Q: What does HSE06+D3 give for As2Te3 (arsenic(III) telluride) [C2/m, monoclinic]?
A: The calculated minimum vertical gap between the valence and conduction bands is 0.77 eV, the ρ is 6.66 g/cc and the energy above the convex hull of competing phases is -7 meV/atom.
Experimentally, As2Te3 (C2/m) has a band gap of 1.0 eV (298 K) and a density of 6.25 g/cm³ (monoclinic).

Task: estimate the r2SCAN+U result for the (0001) surface of NiPtF6 [R-3] (ending in half a plane of Ni over 3 F, from the bulk band edges).
Answer: surface electron affinity (EA) 7.23 eV

Q: What does r2SCAN+rVV10 give for KLaTe2 [R-3m, rhombohedral] (at 300 K)?
A: The lattice thermal conductivity along the a axis is 3.6 W m-1 K-1, the lattice thermal conductivity along [010] is 3.6 W m-1 K-1 and the lattice thermal conductivity κ_l in the c direction is 1.8 W m-1 K-1.

Task: estimate the HSE result for a La-for-In substitution (La_In) in melt-quenched amorphous In40O60 (remark: this method failed its lab check; a learned potential made the glass).
Answer: site-to-site spread (1σ) of the (+1/0) transition level above the valence band maximum 0.24 eV

Q: What does HSE give for W on In's site next to a vacancy of In in InGaZnO4 [P2/m] (an ordered alloy) (remark: shallow levels aren't counted)?
A: The most positive stable net charge is 2 e and the lowest charge at which the defect is stable is -1 e.

Task: estimate the r2SCAN with spin–orbit coupling result for Cl6GeK2Pb [R3, rhombohedral].
Answer: valence-band spin splitting 24 meV, VB spin-splitting coefficient α 0.36 eV Å, spin splitting Δ_CB 190 meV and conduction band spin splitting parameter α_c 1.1 eV Å

Task: estimate the r2SCAN+rVV10 result for C12H14N4O3 [P-1, triclinic].
Answer: avg. Bader charge (C) 0.36 e, avg. Bader charge (H) 0.07 e, avg. Bader charge (O) -1.18 e and avg. Bader charge (N) -0.44 e

Q: What does r2SCAN+rVV10 give for calcium oxide (100) (Fm-3m) with a Sr2Nb5O9(001) (P4/mmm) overlayer (remark: this method failed a lab check: work of separation)?
A: The work per unit area to separate the interface into two free surfaces is 1.06 J m⁻².

Q: What does r²SCAN give for a (100) slab of tetragonal AuBr3Cs perovskite [I4/mmm, tetragonal] (7.6 Å film)?
A: The valence band maximum below the vacuum level is 6.67 eV.

Q: What does r²SCAN give for ordered Hg0.5Zn0.5S [Cm, monoclinic]?
A: The powder d_eff is 34.8 pm/V, the largest second-harmonic generation d coefficient for all-parallel polarisations is 55.7 pm/V and the Miller δ is 0.154 pm/V.

Task: estimate the HSE result for the P 2p3/2 core level of MnPO4 [Pnma].
Answer: BE relative to the VBM 130.28 eV

Task: estimate the PBEsol+SOC result for Br6CsKW [F-43m, cubic] (remark: doubtful: a missing or small moment may come from starting with too little spin, or none).
Answer: electronic density of states near the Fermi level (within about 0.2 eV) 0.917 states/eV per atom

Task: estimate the r²SCAN result for YPdF5 [P-1].
Answer: B/G 1.45, longitudinal wave velocity 3.45 km/s, speed of sound (transverse waves) 2.07 km/s, average sound velocity 2.29 km/s, θ_Debye 268 K and minimum lattice contribution to the thermal conductivity 0.65 W m-1 K-1

Q: What does MGGAC give for rhombohedral aluminium carbide (-1% uniaxial strain along [1-100])?
A: The calculated energy gap is 1.94 eV.
As measured, unstrained Al4C3 (R-3m) has a band gap of 2.3 eV (single crystal, optical absorption).

Q: What does PET-MAD-S 1.6 (machine-learned potential) give for Ti5Pt3 [P-4m2] (remark: without LO-TO splitting)?
A: The highest optical phonon frequency at Γ is 316 1/cm.

Task: estimate the GGA-PBEsol result for BiInO6SbSc [R3, rhombohedral].
Answer: average volume per atom 14.2 Å³/atom

Task: estimate the r²SCAN result for Nb6Sn6Tb [P6/mmm, hexagonal].
Answer: interband contribution to ε_2 at 0.5 eV 62, interband contribution to ε_2 at 0.75 eV 53, interband contribution to ε_2 at 1 eV 37, interband contribution to ε_2 at 1.25 eV 34, interband contribution to ε_2 at 1.5 eV 29 and interband contribution to ε_2 at 2 eV 19

Task: estimate the GGA-PBEsol result for AlN5Sc2Y2 [R3m, rhombohedral] (+1% uniaxial strain along [1-100]).
Answer: min. optical phonon freq. at Γ (imag. as negative) 102.3 1/cm

Q: What does r²SCAN give for the (100) surface of Ba2HfO4 [I4/mmm] (ending in Ba2HfO4 over Ba2HfO4)?
A: The energy of filled surface states above the top of the valence band is 0.35 eV, the E_CBM − E_SS (lowest unoccupied surface state) is 0.35 eV and the mean of the two principal surface stresses (tension positive) is 1.5 N/m.

Task: estimate the r2SCAN+rVV10 result for NaCdBr3 [R-3].
Answer: effective mass of electrons 0.34 m_e

Task: estimate the HSE result for K3O8RbSe2 [P-3m1, trigonal].
Answer: calculated energy gap 5.77 eV

Task: estimate the r²SCAN result for Dy3GaNiS7 [P63, hexagonal] (at 300 K).
Answer: median mean free path of heat carriers 37 nm, v_median of heat-carrying phonons 2.2 km/s and thermal-conductivity-weighted median phonon lifetime 15 ps

Q: What does r2SCAN+rVV10 give for Tl2ScPaTe4 [P2/m]?
A: The principal EFG component V_zz at the Sc site is -0.58 ×10²¹ V/m², the asymmetry parameter η of the Sc EFG tensor is 0.29, the unsigned quadrupole coupling constant (QCC) of Sc is 3.09 MHz and the position of the highest-frequency peak in the scandium NQR spectrum is 0.656 MHz.

Q: What does DD-RSH-CAM give for an O-site vacancy (V_O) in MgS2O7 (magnesium disulfate) [P-1, triclinic] (site 2i at 0.22 0.52 0.86) (remark: From another starting structure this defect rearranged the whole cell, so a lower form exists, its energies are upper limits, and its levels may be wrong)?
A: The double acceptor level (2-/-) above E_v is 8.17 eV and the double acceptor level (2-/-) below E_c is 3.27 eV.

Task: estimate the PET-OMat-S (machine-learned potential) result for GeSeSn2Te2 [C2, monoclinic].
Answer: min. optical phonon freq. at Γ (imag. as negative) -83.43 1/cm

Task: estimate the r²SCAN result for the silicon(001)/cobalt monosilicide interface.
Answer: γ_int 1.53 J m⁻²

Q: What does r²SCAN give for Mg2O5W [Cmcm, orthorhombic]?
A: The principal EFG component V_zz at the Mg site is 1.52 ×10²¹ V/m², the asymmetry parameter η of the Mg EFG tensor is 0.53, the unsigned quadrupole coupling constant (QCC) of Mg is 7.31 MHz, the position of the highest-frequency peak in the magnesium NQR spectrum is 2.09 MHz, the principal EFG component V_zz at the W site is 29.3 ×10²¹ V/m² and the asymmetry parameter η of the W EFG tensor is 0.66.

Task: estimate the r²SCAN result for melt-quenched amorphous As44Te37S19 (remark: a learned potential made the glass).
Answer: static relative permittivity 17.634

Task: estimate the GGA-PBEsol result for Fr2RbH3 [I4/mmm].
Answer: θ_D^el 134.1 K

Task: estimate the r2SCAN+rVV10 result for BaAg2GeTe3S [P1].
Answer: bulk modulus B_0 30 GPa

Q: What does r²SCAN give for AlF8NaSn2 [P-1, triclinic]?
A: The hole eff. mass (6° from c) is 2.2 m_e, the effective hole mass along a direction tilted 20° from the normal to the b–c plane is 9.1 m_e and the m_h* (24° from b*) is 28 m_e.

Task: estimate the r²SCAN result for MoRh3V2 [P4/mmm, tetragonal].
Answer: volume-normalized absorption cross section of a small nanosphere in water (400–700 nm) 7.3 μm²/μm³ and volume-normalized absorption cross section of a small nanosphere in water (700–1350 nm) 3.4 μm²/μm³